Calculated properties

## MgCsRbBrCl₃ (I4mm), (001) biaxial strain, ε = +1%
r²SCAN results
volume: 31.9 Å³ per atom

## Ba₄SeTe₃ (Pmmm), P = 3 GPa
LDA results
volume: 36.4 Å³ per atom

## BiAgRbF₅ (C2/c)
r²SCAN results
volume: 19.8 Å³ per atom

## HgW₈ (I4/mmm), uniaxial strain ε = +2.4% along [001]
CHGNet 0.3.0 (machine-learned potential) results
volume: 16.5 Å³ per atom

## UCo₂N₂ (P2₁/c)
r²SCAN results
volume: 11.7 Å³ per atom

## In₃Sr₂N₂ (P2₁/m)
r²SCAN results
volume: 22.1 Å³ per atom

## SnNi₂Y₂ (P4/mbm)
r²SCAN results
volume: 19.8 Å³ per atom

## BeZr₄SiB₆ (P6̄m2)
r²SCAN results
volume: 11.3 Å³ per atom

## Al₁₂Mg₁₆Sc (I4̄3m)
r²SCAN results
volume: 19.6 Å³ per atom

## VLiO₃ (P2₁/c)
r²SCAN results
volume: 11.7 Å³ per atom

## ZnSc₂S (Cmcm)
r²SCAN results
volume: 18.5 Å³ per atom

## Np₂ScK₃O₉ (P3̄m1)
r²SCAN results
volume: 14.5 Å³ per atom

## TlIn7P8S32 (P-4)
HSE06+D3 results
volume: 23.1 Å³ per atom

## CdHgTe₂ (P3m1)
rVV10 results
volume: 32.3 Å³ per atom

## B2 ZrCu
WC results
volume: 16.8 Å³ per atom

## RuSc₆Se₂ (P6̄2m), P = 3 GPa
PBEsol results
volume: 18.7 Å³ per atom

## WSeS (P3̄m1)
HSE06+D3 results
volume: 17.8 Å³ per atom

## Al₃Ni₃PtCo (P4mm)
r²SCAN results
volume: 11.9 Å³ per atom

## Zr₃S₂Se₄ (P3̄m1)
rVV10 results
volume: 25.0 Å³ per atom

## Nb12CdSb3 (Fm-3)
revTPSS results
volume: 18.2 Å³ per atom

## Ga₂PAs (Cm)
GFN1-xTB (tight binding) results
volume: 23.2 Å³ per atom

## BiZrHfAs (P6₃mc)
r²SCAN results
volume: 22.8 Å³ per atom

## ZnHg₃S₃Te (R3m)
HSE06 results
volume: 26.5 Å³ per atom

## Cd₄KP₃ (R3̄m)
r²SCAN results
volume: 24.5 Å³ per atom
measured: volume 24.20 Å³/atom (200 K, diffraction)